{"formula": "Au2CuMn", "sg": "Pmmn", "xc": "DFT-r2SCAN", "average Mn Bader charge [e]": 1.02, "average Cu Bader charge [e]": 0.22, "average Au Bader charge [e]": -0.62}
{"formula": "AgF4Rh", "sg": "P2_1/c", "case": "n-type conduction", "xc": "r²SCAN with spin–orbit coupling", "remark": "The undoped crystal's own electrons and holes change the coefficient by 10 μV/K or more up to 10¹⁸ per cm³ at 600 K and up to 10¹⁹ at 900 K, and the second set's often at heavier doping and lower temperature too. Those values hang on the gap, and on giving electrons and holes the same relaxation time. r2SCAN usually makes a gap too narrow. HSE06 gives these bands a gap of 2.27 eV", "absolute Seebeck coefficient S(T = 300 K) at doping level N = 1e+18 cm⁻³ [μV K⁻¹]": -684, "absolute Seebeck coefficient S(T = 300 K) at doping level N = 1e+19 cm⁻³ [μV K⁻¹]": -486, "absolute Seebeck coefficient S(T = 300 K) at doping level N = 1e+20 cm⁻³ [μV K⁻¹]": -291, "absolute Seebeck coefficient S(T = 300 K) at doping level N = 1e+21 cm⁻³ [μV K⁻¹]": -117}
{"formula": "Tl6MgBr8", "sg": "Fm-3m", "xc": "r²SCAN+rVV10", "Mg–Br nearest-neighbor distance [Å]": 2.72, "Tl–Br nearest-neighbor distance [Å]": 3.26}
{"formula": "(001) TeTi5 surface", "sg": "Cmmm", "case": "outermost layer 3 Ti, subsurface Ti2Te", "xc": "DFT-r2SCAN", "workfunction [eV]": 4.1}
{"formula": "N6Zn", "sg": "C2", "xc": "DFT-PBEsol", "directional harmonic mean hole mass ⟨1/mh*⟩⁻¹ [m_e]": 1.805, "Voigt–Reuss–Hill shear modulus [GPa]": 7.42, "Young's modulus (Voigt–Reuss–Hill average) [GPa]": 19.40, "VRH Poisson's ratio": 0.307, "longitudinal wave velocity of the polycrystalline aggregate [km s⁻¹]": 3.258}
{"formula": "BaK2MnO8V2", "sg": "P-3m1", "case": "under biaxial strain of -1% in the (11-20) plane", "xc": "EV93", "net magnetization [μB/atom]": 0.4}
{"formula": "PbMg3Ti4O12", "sg": "R-3", "xc": "r²SCAN+rVV10", "STH level depth [eV]": 1.31}
{"formula": "HfNOSY", "sg": "P3m1", "xc": "DFT-r2SCAN", "rigidity modulus [GPa]": 76, "Young's modulus of elasticity [GPa]": 195}
{"formula": "(11-21) AuErMg surface", "sg": "P-62m", "xc": "the study of adsorption in HSE06+D4 (starting from r²SCAN's structures)", "remark": "on one of two sides that nearly tie", "energy of adsorption of CO from the D4-corrected HSE06 hybrid functional [eV]": -1.61, "E_ads(H) − E_ads(CO) (HSE06+D4) [eV]": 0.54}
{"formula": "orthorhombic BiF3 (100)/orthorhombic GaO2H (100) interface", "xc": "r²SCAN+rVV10 with HSE06 band edges", "Ev(BiF3) - Ev(GaO2H) [eV]": -0.41}
{"formula": "cubic yttrium sesquioxide", "case": "complex formed by an yttrium vacancy and a zirconium substitutional on yttrium (V_Y–Zr_Y)", "xc": "DFT-HSE06", "remark": "the host may rearrange around Zr_Y–v_Y(+1)", "pairing energy ((Zr_Y-V_Y)⁺ formed from Zr_Y⁺ + V_Y⁰, energy released on pairing) [eV]": 0.34}
{"formula": "B4HfZr", "sg": "Pmmm", "xc": "DFT-r2SCAN", "principal EFG component Vzz at the Hf site [×10²¹ V/m²]": 10.6, "ηQ(Hf)": 0.11, "unsigned quadrupole coupling constant (QCC) of Hf [MHz]": 862, "maximum hafnium nuclear quadrupole resonance (NQR) frequency [MHz]": 184, "principal EFG component Vzz at the Zr site [×10²¹ V/m²]": 4.22, "ηQ(Zr)": 0.09}
{"formula": "AgBr6NaRu", "sg": "P-31c", "xc": "r²SCAN+rVV10", "Ag 4d orbital occupancy per atom": 9.9, "Ag 4d-band center vs. VBM (occupied states) [eV]": -2.67, "Ru 4d orbital occupancy per atom": 6.5, "Ru 4d-band center vs. VBM (occupied states) [eV]": -3.05, "Br 4p orbital occupancy per atom": 5.4, "Br 4p-band center vs. VBM (occupied states) [eV]": -2.47}
{"formula": "(10-11) AgMo6S8 surface", "sg": "R-3", "case": "outermost layer a half layer of Ag, subsurface S", "xc": "DFT-r2SCAN", "workfunction [eV]": 5.1}
{"formula": "AsCa2K2P", "sg": "P4mm", "xc": "MACE-MPA-0+D3(BJ) (machine-learned potential)", "lowest zone-centre optic mode frequency (negative when imaginary) [cm⁻¹]": 61.06}
{"formula": "AgF4NaZn", "sg": "Imma", "case": "aluminum substitutional on zinc (Al_Zn)", "xc": "DD-RSH-CAM", "(+/-) defect level above the top of the valence band [eV]": 6.72, "(+/-) defect level below the bottom of the conduction band [eV]": 0.71}
{"formula": "Cd2SSe", "sg": "C2/m", "xc": "DFT-HSE06", "total energy with respect to the I41/amd-ordered phase [meV atom⁻¹]": 0.372}
{"formula": "Ca3Si3O8(OH)2", "sg": "P-1", "xc": "DFT-r2SCAN", "elastic stiffness constant C45 [GPa]": 0.6, "elastic stiffness constant C46 [GPa]": 7.1, "elastic stiffness constant C56 [GPa]": -1.6}
{"formula": "RhZr2", "sg": "I4/mcm", "xc": "DFT-r2SCAN", "bulk modulus B0 [GPa]": 121}
{"formula": "F6IrRb2", "sg": "P-3m1", "xc": "r²SCAN shifted to the HSE06 gap", "zero-frequency electronic refractive index": 1.59, "electronic dielectric constant": 2.52, "refractive index n (λ = 589 nm)": 1.65, "static electronic birefringence": 0.037, "optical anisotropy Δn (589 nm)": 0.102, "photon energy at which the direct absorption coefficient reaches 1 μm⁻¹ [eV]": 2.21}
{"formula": "strontium iron niobate (Sr2FeNbO6)", "sg": "C2/m", "case": "uniaxial strain ∥ [010]: +1.2%", "xc": "DFT-HSE06", "remark": "not the ground state", "net magnetization [μB/atom]": 0.5}
{"formula": "GaLiO6Si2 clinopyroxene", "sg": "C2/c", "case": "gallium-on-lithium antisite defect (Ga_Li)", "xc": "r²SCAN with HSE06 band edges", "remark": "further charges may be stable; The perfect crystal gains by a distortion that a defect or a carrier set off in another calculation, so it is probably unstable at 0 K, and these numbers are for the undistorted form", "emission FWHM at room temperature for hole capture in charge state +1 [eV]": 0.80}
{"formula": "InNpO4(OH)2", "sg": "P-1", "xc": "DFT-r2SCAN", "E_hull [meV atom⁻¹]": 63, "cohesive energy of the solid [eV atom⁻¹]": 4.77, "theoretical density [g/cm³]": 6.40, "formation energy E_f calculated with spin–orbit coupling (SOC) [eV atom⁻¹]": -1.954}
{"formula": "(010) As2GaIn3N2 surface", "sg": "Cm", "case": "film thickness 9.6 Å", "xc": "PET-OMAD-S+D3(BJ) (machine-learned potential)", "specific surface energy [J m⁻²]": 1.0}
{"formula": "low quartz (silicon(IV) oxide)", "case": "complex formed by lithium in an interstitial position and a carbon substitutional on silicon (Li_i–C_Si)", "xc": "PBE0", "remark": "C_Si–Li_i can rearrange into a lower defect", "pairing energy ((C_Si-Li_i)⁺ formed from C_Si⁰ + Li_i⁺, energy released on pairing) [eV]": 0.16}
{"formula": "Li3Np3RuS8", "sg": "R-3m", "xc": "DFT-r2SCAN", "Np spin moment magnitude (with SOC) [μ_B]": 3.19, "Ru spin moment magnitude (with SOC) [μ_B]": 0.54, "total spin moment M_spin with spin–orbit coupling (SOC) [μB per formula unit]": 9.63}
{"formula": "AsPdS", "sg": "Pmn2_1", "xc": "DFT-r2SCAN", "real relative permittivity (n² − k²) at 633 nm": 6.5, "imaginary permittivity ε″ at 633 nm": 12}
{"formula": "SrZnS2", "sg": "Pnma", "xc": "DFT-r2SCAN", "elastic stiffness constant C44 [GPa]": 25.0, "elastic stiffness constant C55 [GPa]": 17.1, "elastic stiffness constant C66 [GPa]": 28.3}
{"formula": "ErMn2Si2", "sg": "I4/mmm", "xc": "DFT-r2SCAN", "plasma energy [eV]": 3.37, "root-mean-square Fermi velocity [×10⁵ m/s]": 4.30, "λ × ρ0 [×10⁻¹⁶ Ω m²]": 18.9, "smallest intraband plasma frequency [eV]": 3.25, "ħω_p (max) [eV]": 3.60, "ρ × λ (best axis) [×10⁻¹⁶ Ω m²]": 17.7}
{"formula": "rhombohedral CoZrF6", "sg": "R-3", "xc": "r²SCAN+U", "E_hull [meV atom⁻¹]": 21, "theoretical density [g/cm³]": 3.63}
{"formula": "RbC4O3SF9", "sg": "P21/c", "xc": "r²SCAN+rVV10", "V/N [Å³/atom]": 13, "experiment": "volume = 13.57 Å³/atom (173 K, diffraction)"}
{"formula": "Hf2PdSe3Te3", "sg": "R3", "xc": "DFT (LDA)", "remark": "doubtful: it includes the strain energy of another functional's geometry", "ΔEf [eV atom⁻¹]": -0.8}